DFT results

* KAlO<sub>2</sub> (P6<sub>3</sub>/mmc, hexagonal): PBEsol volume 11.1 Å3/atom; vs experimental value: KAlO2 (Pbca): volume 14.35 Å³/atom (diffraction)